[PBE0] aluminium nitride, missing Al atom paired with a H interstitial defect: ε(+1/0) − Ev = 1.43 eV, ε(0/-1) − Ev = 2.26 eV, ε(-1/-2) − Ev = 2.67 eV
[r2SCAN+rVV10] UOCl in R-3m: net magnetization = 0.00 Bohr magnetons per atom
[HSE06] HgCd3Te4 in P-43m: calculated energy gap = 1.12 eV [experiment: Cd0.75Hg0.25Te (alloy, F-43m): optical gap 1.15 eV (film, electrodeposited as x = 0.72, annealed at 300 C with Hg loss, optical absorption)]
[PBEsol] MoTl6O12 in R-3 (remark: without LO-TO splitting): highest phonon wavenumber at q = 0 (without LO–TO splitting) = 743 1/cm
[r2SCAN with spin–orbit coupling] Ca3TeO6 in P21/c, electrons: Seebeck coefficient at 900 K and a carrier concentration of 1e+18 cm⁻³ = -646 μV K⁻¹, Seebeck coefficient at 900 K and a carrier concentration of 1e+19 cm⁻³ = -449 μV K⁻¹, Seebeck coefficient at 900 K and a carrier concentration of 1e+20 cm⁻³ = -264 μV K⁻¹, Seebeck coefficient at 900 K and a carrier concentration of 1e+21 cm⁻³ = -126 μV K⁻¹
[r2SCAN with HSE06 band edges] orthorhombic TiY2O5 in Pnma, Ti-on-Y antisite defect, direct coordinates 0.14 0.25 0.56, Wyckoff symbol 4c: ZPL energy for hole capture by the 0 charge state = 3.75 eV, relaxation energy for hole capture in charge state 0 = 1.10 eV, average phonon energy for hole capture in charge state 0 = 61 meV, Huang–Rhys factor (lower bound) for hole capture in the 0 charge state = 18.0, classical hole capture barrier (q = 0) = 1.59 eV, luminescence band maximum for radiative capture of a hole by the defect with charge 0 = 2.65 eV
[r2SCAN with HSE06 band edges] trilithium niobate in P2/c, Mg dopant on a Li site, reduced coordinates (0, 0.63, 0.25), position 2e: luminescence band width at room temperature for capture of a hole by the defect with charge 0 = 0.73 eV
[r2SCAN+rVV10] Mo(110) [Im-3m] on top of Lu(10-11) [P63/mmc]: separation work = 3.63 J m-2, shortest interfacial contact distance = 2.77 Å, ΔΦ (Mo relative to Lu) = 1.24 eV
[HISS] scandium digermanide in Cmcm (remark: without LO-TO splitting): highest phonon wavenumber at q = 0 (without LO–TO splitting) = 286 1/cm
[r²SCAN] TiVS3 in R-3: separation of the two highest valence bands in the VBM spin channel = 0.18 eV
[r2SCAN+rVV10] TaTiSe4 in C2/m: mass density = 6.786 g/cm3, average distance from each atom to its closest neighbor = 2.567 Å, lattice parameter along the a axis = 13.81 Å, cell parameter along the b axis = 3.520 Å, unit-cell parameter c = 6.110 Å, β (conventional cell) = 116.2 deg
[r²SCAN] Al2Cu5 in Cccm: volume-specific absorption cross-section σ_abs/V of a small sphere in H₂O (400–700 nm) = 26 μm²/μm³, volume-specific absorption cross-section σ_abs/V of a small sphere in H₂O (700–1350 nm) = 1.9 μm²/μm³
[r²SCAN] Cu8Pt in I4/mmm: formation energy per atom = -0.07 eV per atom
[r²SCAN] amorphous Hf0.56La0.37Si0.07O1.81 (remark: a learned potential made the glass): static relative permittivity = 21.191
[PET-OMAD-S (machine-learned potential)] CdHfSc2C in P4/mmm: compression modulus = 109 GPa
[r²SCAN] TiHf3N in Pm-3m: magnitude of ms(Ti) with SOC = 0.91 μB
[r²SCAN] yttrium indate in I212121, (010) surface: surface energy γ = 2.05 J m-2
[rSCAN] NaCl-type gallium mononitride: mean atomic volume = 9.4 Å3/atom [experiment: GaN (P63mc): volume 11.52 Å³/atom (diffraction)]
[PBEsol] AuAgBa4O4F2 in C2/m: mean atomic volume = 22.0 Å3/atom
[r²SCAN] Sr3SeO6 in R-3 (remark: doubtful): hole effective mass mh* harmonically averaged over directions = 2.362 m_0
[r²SCAN] CuRuMg4La2 in Amm2: interband contribution to ε2 at 3 eV = 9.8, interband contribution to ε2 at 5 eV = 4.6
[r2SCAN+rVV10] BaSr2Pd in Cmcm: resistivity–mean free path product along the worst axis = 56.7 ×10⁻¹⁶ Ω m²
[r²SCAN] Ru5MoZr2B2 in P4/mbm: calculated energy gap = 0.00 eV
[r²SCAN] PdIn6Ga2O8 in Fm-3m: electron band mass = 0.19 m_0